First-principles data

compound; space group; case; functional; remark; result; measured
NaTlBeCl4; P21/m; -; r²SCAN+rVV10; -; "effective electron mass at 2° to the c direction 0.73 m_e; m_e* along b 1.1 m_e; electron effective mass m* along a direction tilted 2° from the reciprocal axis a* 1.1 m_e"; -
Ca₂NiRh₃Sn₄; No. 115; -; r²SCAN; -; "absorption cross section per unit volume of a small sphere in water from 400 to 700 nm 30 μm²/μm³; absorption cross section per unit volume of a small sphere in water from 700 to 1350 nm 5.6 μm²/μm³"; -
ZrNb₄Ir₅; No. 123; -; r²SCAN; -; "elastic stiffness constant C11 393 GPa; elastic stiffness constant C12 162 GPa; elastic stiffness constant C13 197 GPa; elastic stiffness constant C33 440 GPa; elastic stiffness constant C44 113 GPa; elastic stiffness constant C66 50.8 GPa"; -
SrGa₃Al₄; No. 123; -; HSE; -; theoretical band gap E_g 0.0 eV; -
Y4IrSi3; Pmm2; -; r²SCAN; -; "μ_0M_s 0.028 T; spin polarization ratio at the Fermi level 6 %"; -
LiBrF₆; No. 166; -; r²SCAN; -; electron band mass 2.57 m_e; -
kalsilite (KAlSiO₄); No. 173; electrons as charge carriers; HSE06+SOC; -; "Seebeck coefficient at 300 K and a carrier concentration of 1e+18 cm⁻³ -402 μV K⁻¹; Seebeck coefficient at 300 K and a carrier concentration of 1e+19 cm⁻³ -211 μV K⁻¹; Seebeck coefficient at 300 K and a carrier concentration of 1e+20 cm⁻³ -68 μV K⁻¹"; -
Ba₅Cu₂S₆; No. 55; -; r²SCAN+rVV10; -; "EFG tensor eigenvalue V_zz for Cu 11.7 ×10²¹ V/m²; Cu quadrupolar asymmetry parameter η_Q 0.19; abs(C_Q) for Cu 62.2 MHz; highest NQR transition frequency for Cu 31.3 MHz"; -
CrTa2F12; P-1; -; r²SCAN+U+rVV10; -; bulk elastic modulus 22 GPa; -
Ba₂SrRuO₆; No. 87; -; r²SCAN; -; "shortest Ru–O bond length 1.90 Å; shortest Sr–O bond length 2.40 Å; shortest Ba–O bond length 2.77 Å"; -
Ca2BiVO6; Cmc21; at 300 K; r²SCAN; -; "κ_lat (a axis) 1.7 W/m·K; κ_L,b 0.98 W/m·K; LTC along the c-axis 2.5 W/m·K"; -
Mg₂ZrRh₄Sn; No. 123; -; r²SCAN; -; electronic density of states at the Fermi level N(E_F) 0.26 per eV per atom; -
NaBa₂AmO₆; No. 225; -; r²SCAN; -; magnetic moment 0.0 μB/atom; -
CrF₃; No. 62; -; HSE; -; theoretical lowest direct bandgap 5.21 eV; -
CoInTeO₆; No. 149; -; r²SCAN+U shifted to the HSE06 gap; -; "long-wavelength refractive index 2.09; high-frequency relative permittivity 4.37; index of refraction at 589 nm 2.15; long-wavelength refractive-index anisotropy 0.125; birefringence (λ = 589 nm) 0.142; Abbe coefficient 24"; -
RhSi(100) deposited on hexagonal CdSe(11-20); -; -; r²SCAN+rVV10; this method failed a lab check: work of separation; interfacial work of separation 0.86 J/m2; -
Ta5Mn; P4/mmm; -; SevenNet-l3i5 (machine-learned potential); -; softest optical mode frequency at q = 0 (negative if unstable) 50.17 cm^-1; -
Cs2HgTe2; I4/mmm; -; GGA-PBEsol; -; "relative permittivity ε_r (electronic contribution, averaged over directions) 3.803; strong-absorption onset (α = 10 μm⁻¹) 2.863 eV; reflectance at 589 nm 18.09 %; index of refraction at 589 nm 2.479; extinction coefficient at 589 nm 0.035; index of refraction at 193 nm 1.331"; -
Zn₄SSeTe₂; No. 38; -; r²SCAN; -; hole effective mass (harmonic mean over directions) 0.266 m_e; -
La₂Ni₄SnGe₃; No. 115; -; r²SCAN; -; "negative ratio of transverse to axial strain 0.32; calculated density 7.91 g/cm³; bulk modulus B 116 GPa"; -
Tm₂Ru₃Ge₅; No. 72; -; r²SCAN; -; "absorption cross section per unit volume of a small sphere in water from 400 to 700 nm 9.8 μm²/μm³; absorption cross section per unit volume of a small sphere in water from 700 to 1350 nm 4.9 μm²/μm³"; -
Ba₂CuO₂Cl₂; No. 139; -; MACE-MPA-0 (machine-learned potential); -; cell volume per atom 22 A^3/atom; -
ZnSc₂O₄ spinel; -; Zr_{Sc} center; r²SCAN with HSE06 band edges; further charges may be stable; "N_unpaired (q = +1) 0.00; N_unpaired (q = 0) 1"; -
Lu₂Si₂O₇; No. 96; -; r²SCAN; -; "r.m.s. amplitude of thermal vibration of Lu along the c-axis at T = 298 K 0.061 Å; √⟨u_⊥c²⟩ of Lu at 298 K 0.060 Å; r.m.s. amplitude of thermal vibration of Si along the c-axis at T = 298 K 0.061 Å; √⟨u_⊥c²⟩ of Si at 298 K 0.058 Å; r.m.s. amplitude of thermal vibration of O along the c-axis at T = 298 K 0.078 Å; √⟨u_⊥c²⟩ of O at 298 K 0.078 Å"; -
TaSn2S4Se2; Cm; -; HSE06+D3(BJ); doubtful: it includes the strain energy of another functional's geometry; formation energy from the elements -0.6 eV/atom; -
Na₂EuO₃; No. 15; -; r²SCAN; -; μ_0M_s 0.70 T; -
Ta₄AlC₃(0001) deposited on CdP₂(100); -; -; r²SCAN+rVV10; this method failed a lab check: work of separation; interfacial work of separation 2.29 J/m2; -
A15 Nb₃Si; No. 223; -; GGA-PBEsol; -; "calculated density 7.86 g/cm³; energy above the lowest-energy combination of other phases 74 meV atom⁻¹; DOS at E_F 1.36 per eV per atom"; Nb3Si (hexagonal): density 7.8 g/cm³
Cu2O; Pn-3m; -; r²SCAN; -; bulk elastic modulus 127 GPa; bulk modulus 112 GPa (cuprite, simple cubic, quoted earlier experiment)
CsTiBr₄; No. 15; -; r²SCAN+U+rVV10; -; "energy above the convex hull 82 meV atom⁻¹; calculated density 3.71 g/cm³"; -
BaPtAuIn; No. 160; -; r²SCAN; -; theoretical band gap E_g 0.0 eV; -
Tl₂PbZrS₄; No. 15; hole-type charge carriers; HSE06+SOC; -; "largest ratio of power factor to scattering time at 300 K with a thermopower of at least 100 μV/K in magnitude 2.7 ×10¹⁰ W/(m K² s); largest ratio of power factor to scattering time at 600 K with a thermopower of at least 100 μV/K in magnitude 8.3 ×10¹⁰ W/(m K² s); largest ratio of power factor to scattering time at 900 K with a thermopower of at least 100 μV/K in magnitude 22 ×10¹⁰ W/(m K² s)"; -